DFT results

[VASP (PBEsol)] ZnTe doped to 10^17 atoms/cm³ with phosphorus and to 10^17.5 atoms/cm³ with sulfur (grown at 900 °C, anion share 0.1): log10 of the p-type carrier density in 1/cm³ = 18.01, log10 of the compensating charge density in cm⁻³ = 13.99, chemical potential excess over saturation = -0.730 eV
[r2SCAN] NdNi4Al [Cmmm]: ΔHf = -0.44 eV per atom
[PBE] NbWC2 [P-6m2]: calculated band gap Eg = 0.00 eV
[r²SCAN+rVV10] Sr2ZnN2 [I4/mmm]: D_calc = 4.76 g cm⁻³, decomposition energy (negative if stable) = -146 meV/atom, atomization energy per atom = 3.80 eV per atom
[r²SCAN with the coupling to phonons] Y2ON [I41/amd]: electronic heat capacity coefficient γel (r2SCAN functional) = 3.20 mJ/(mol K²)
[r2SCAN] ZnAl [P4/nmm]: average volume per atom = 15.2 Å³/atom
[PBEsol] antifluorite sodium selenide, -1.5% strain applied along the [001] axis: lowest zone-center optical phonon frequency (negative if imaginary) = 159.8 cm-1, average lattice thermal conductivity at 300 K = 4.450 W/m·K, κL perpendicular to c at 300 K = 4.473 W/m·K, lattice thermal conductivity in the c direction at 300 K = 4.406 W/m·K, isotropic average of the lattice thermal conductivity tensor at 300 K in the absence of isotopic disorder = 4.500 W/m·K
[r2SCAN] SrGa2SiS6 [P1]: optical dielectric constant = 5.20
[HSE06] KBaNbO4 [Aem2]: calculated smallest valence-to-conduction band separation at the same k-point = 3.39 eV, D_calc = 5.02 g cm⁻³
[rev-vdW-DF2] B2 RhAl [Pm-3m]: density of states N(E) averaged over approximately EF ± 0.2 eV = 0.283 states/eV per atom, mean carrier speed at the Fermi energy = 5.559 10⁵ m/s, direction-averaged Drude plasma frequency = 4.901 eV, orientation-averaged ρλ product = 16.95 10⁻¹⁶ Ω m²
[PBE] ordered Sc0.25Ga0.25Al0.5N [P-42m], under biaxial strain of -1.6% in the (001) plane: average volume per atom = 11.8 Å³/atom
[r2SCAN] AlOF [Pmn21]: D_calc = 3.67 g cm⁻³, decomposition energy (negative if stable) = 94 meV/atom, atomization energy per atom = 5.90 eV per atom
[r2SCAN] TiNbVMoC4 [P3m1]: bulk modulus B = 308 GPa
[r2SCAN] Li4HgAs2 [Ima2]: net spin moment = 0.00 μ_B/atom
[r2SCAN] HgReF6 [R-3]: maximum local magnetic moment = 1.45 μ_B, μ_0M_s = 0.00 T, energy advantage of parallel spin alignment over the best alternative arrangement = -8 meV per magnetic atom
[PBE] Zr4CN3 [Pm-3m] (remark: doubtful: it includes the strain energy of another functional's geometry): ΔH_mix relative to ZrC (Fm-3m) and ZrN (Fm-3m) = -36.04 meV/atom
[r2SCAN] ordered Si0.5Ge0.5 [P-6m2], under biaxial strain of +1.2% in the (0001) plane: ΔE vs. the undeformed cell = 3.847 meV/atom, average in-plane normal stress (+ tensile, − compressive) = 2.492 GPa
[VASP (PBEsol)] BP with Be impurities at 10^19 cm⁻³, grown at 1100 °C under conditions corresponding to 0.25 on a scale from anion-poor (0) to anion-rich (1) (remark: in holes, at the solubility limit): base-10 logarithm of the doping limit per cm³ = 19.76
[r2SCAN] LiNb4S8 [R3m]: D_calc = 4.15 g cm⁻³, decomposition energy (negative if stable) = -3 meV/atom, atomization energy per atom = 5.24 eV per atom, DOS at EF = 0.46 per eV per atom
[r2SCAN] ordered Rb0.25K0.75Te [P-6m2]: net spin moment = 0.00 μ_B/atom
[PET-MAD-S 1.6 (machine-learned potential)] Sr2ZnP2 [I4/mmm]: ΔHf = -1.06 eV per atom
[r2SCAN] UO3 (uranium(VI) oxide) [P2/m]: average volume per atom = 18.6 Å³/atom [measured: UO3 (Pm-3m): volume = 18.06 Å³/atom (diffraction)]
[SevenNet-0 (machine-learned potential)] B3 aluminum arsenide, +1.5% strain applied along the [001] axis: ΔE vs. the undeformed cell = 1.105 meV/atom, uniaxial stress (tension positive) = 1.006 GPa
[AM05] GaBPSb [P3m1]: average volume per atom = 19.3 Å³/atom
[r²SCAN+rVV10] ErSbTe3 [R3m]: D_calc = 6.77 g cm⁻³, decomposition energy (negative if stable) = 22 meV/atom
[RPBE+U] wolframite-type manganese molybdate, Mo-site vanadium, 1 of 4 replaced (remark: doubtful): calculated max. energy gap near EF = 0.780 eV
[r²SCAN+U] Sr2TiReO6 [I4/m]: net spin moment = 0.00 μ_B/atom
[PET-OMAD-S (machine-learned potential)] TiRuIrAl [F-43m]: bulk modulus B = 221 GPa
[PET-OMAD-S (machine-learned potential)] half-Heusler HfPtGe [F-43m]: longitudinal sound speed in the polycrystalline material = 4.249 km/s, polycrystalline transverse sound velocity = 2.120 km/s, Debye temperature ΘD from the average sound velocity = 265.6 K
[r²SCAN+rVV10] L-antimony(III) oxyfluoride: average volume per atom = 15.8 Å³/atom [measured: volume = 16.62 Å³/atom (diffraction)]
[r2SCAN] La2Ni2I [P-6m2]: net spin moment = 0.00 μ_B/atom
[r2SCAN] MgBe4S5 [P21]: D_calc = 2.31 g cm⁻³, decomposition energy (negative if stable) = 44 meV/atom, atomization energy per atom = 4.44 eV per atom